Simulation summary

| Crystal | Symmetry | System | Theory | Calculated band gap Eg [eV] | measured |
|---|---|---|---|---|---|
| elpasolite LuNaCs2F6 | - | - | HSE06 hybrid DFT | 9.03 | - |
| MoH2 (molybdenum dihydride) | Fm-3m | - | DFT (PBEsol) | 0.00 | - |
| ZnMg3O4 | P4/mmm | -2.4% biaxial strain in the (001) plane, other dimensions held | HSE06 hybrid DFT | 4.68 | - |
| ZnNaAs | P-6m2 | - | HSE06 hybrid DFT | 0.87 | - |
| MnZnPN3 | Cc | - | r2SCAN+rVV10 | 2.26 | - |
| delafossite ScAgO2 | R-3m | - | DFT (PBE) | 2.12 | optical gap 3.8 eV (powder, diffuse reflectance) |
| 2H-SiC | P63mc | at 2 GPa | HSE06+D3(BJ) | 3.17 | SiC (2H, P63mc) at ambient pressure: band gap 3.2 eV |
| MnCoO2 | Pna2_1 | - | r2SCAN+U+rVV10 | 0.60 | - |
| In2GaN3 | P-3m1 | - | SCAN | 0.79 | - |
| IrMnGe | Pnma | - | r2SCAN meta-GGA | 0.00 | - |
| bcc tungsten | - | -2% biaxial strain in the (001) plane | DFT-LDA | 0.00 | unstrained W (Im-3m): band gap 0 eV (a metal, no gap) |
| CdAl2SnN4 | Pc | - | HSE06 hybrid DFT | 2.57 | - |